First-principles data

At the HSE06 level, Sr3PdGa10O20 [C2/m] shows a calculated minimum direct energy gap of 3.86 eV and a calculated band gap with SOC of 3.83 eV.
At the HSE06+D3 level, PbO [P4/ncc] shows a calculated minimum direct energy gap of 2.71 eV, a calculated band gap with SOC of 2.63 eV, a density of 8.59 g/cc and an energy relative to competing phases of 52 meV atom⁻¹. Experiment gives PbO (P4/nmm) a smallest direct gap of 2.84 eV (300 K, optical absorption). Experiment gives PbO (phase not stated) a density of 9.53 g/cm³. Experiment gives PbO (α-PbO litharge, tetragonal, P4/nmm) a band gap of 1.92 eV.
According to HSE06, SrHfS3 [R-3] has a calculated minimum direct energy gap of 3.50 eV, a calculated band gap with SOC of 3.33 eV and a calculated smallest direct gap including spin–orbit coupling (SOC) of 3.48 eV.
At the HSE06 level, trirutile ZnTa2O6 shows a calculated minimum direct energy gap of 4.51 eV, a density of 8.40 g/cc and an energy relative to competing phases of 5 meV atom⁻¹. When ZnTa2O6 (Pbcn) is measured, the band gap is 4.36 eV.